DFT results

At the r2SCAN + spin-orbit coupling level, K₃Hg(NO₂)₄(NO₃) (Pnma) shows an energy separation of the spin-split valence bands of 0.00 meV, a linear-in-k valence-band spin-splitting parameter of 0.00 eV Å, a magnitude of the conduction-band spin splitting of 0.00 meV and a linear spin-splitting coefficient of the conduction band of 0.00 eV Å.
According to r2SCAN with HSE06 band edges, AlGaAs₂ (110) contacted by PdPb₂ (remark: this method failed its lab check) has an Ec − EF at the interface of 0.96 eV and an EF − Ev at the interface of 0.78 eV.
According to DFT (r2SCAN), La₅Sn₄ (C2/m) has a mean atomic volume of 33.0 Å^3/atom. Experimentally, La5Sn4 (Pnma) has a volume of 32.83 Å³/atom (diffraction).
According to DFT (r2SCAN), Na2ZnSi (Cmcm) has a per-atom electron population of the occupied Zn(3d) states of 10, an occupied Zn 3d band center relative to the Fermi level of -7.55 eV, a per-atom electron population of the occupied Si(3p) states of 4.0 and an occupied Si 3p band center relative to the Fermi level of -1.76 eV.
At the r2SCAN+rVV10 level, titanium disulfide (0001) (P3̄m1)/indium monoselenide (0001) (P6̄m2) shows a work of separation of 0.24 J/m2, a shortest interatomic distance across the interface of 3.45 Å and an interface dipole potential step ΔV of 0.43 eV.
According to DFT (r2SCAN), LiEuMo2O8 (P2/c) has an E_f of -2.44 eV per atom.
According to r2SCAN+rVV10, the zinc-blende HgSe(210) surface (remark: perhaps lowered by a distortion) has a surface energy γ of 0.34 J/m2.
At the the study of doping limits (r2SCAN, against HSE06's band edges) level, BaAg₂GeS₄ (I4̄2m) shows an EC − EF at the n-type doping limit of 0.90 eV.